{"formula": "fluorite-type PtIn2", "xc": "r2SCAN", "formation energy [eV per atom]": -0.6}
{"formula": "zincblende cadmium(II) sulfide", "sg": "F-43m, #216", "xc": "HSE06+D3", "formation energy [eV per atom]": -0.7, "experiment": "formation enthalpy = -147.6 kJ/mol (powder, 298 K, oxide melt drop solution calorimetry)"}
{"formula": "Hf5N4", "sg": "R-3m, #166", "xc": "PET-MAD-S 1.6 (machine-learned potential)", "formation energy [eV per atom]": -1.7}
{"formula": "ScRuPtIn", "sg": "F-43m, #216", "xc": "r2SCAN", "formation energy [eV per atom]": -0.8}
{"formula": "Ni2Ga2O5", "sg": "P21/m, #11", "xc": "r2SCAN+U", "formation energy [eV per atom]": -1.8}
{"formula": "rhombohedral silver bismuth selenide", "sg": "R-3m, #166", "xc": "RPA@r2SCAN", "formation energy [eV per atom]": -0.3, "experiment": "AgBiSe2 (P-3m1): formation enthalpy = -94.1 kJ/mol (298 K, EMF)"}
{"formula": "Sr2PtGa", "sg": "R3m, #160", "xc": "r2SCAN+rVV10", "formation energy [eV per atom]": -0.7}
{"formula": "Tl3SbS3", "sg": "R3m, #160", "xc": "HSE06", "formation energy [eV per atom]": -0.4}
{"formula": "Ti2CoNiIr2Ga2", "sg": "P-4m2", "xc": "r2SCAN", "formation energy [eV per atom]": -0.7}
{"formula": "HfZrTa6Ge4", "sg": "Amm2, #38", "xc": "optB86b-vdW", "remark": "doubtful: it includes the strain energy of another functional's geometry", "formation energy [eV per atom]": -0.4}
{"formula": "zirconium germanate", "sg": "I41/a, #88", "xc": "r2SCAN", "formation energy [eV per atom]": -2.8}
{"formula": "BiIrF6", "sg": "R-3, #148", "xc": "LDA", "remark": "doubtful: it includes the strain energy of another functional's geometry", "formation energy [eV per atom]": -2.0}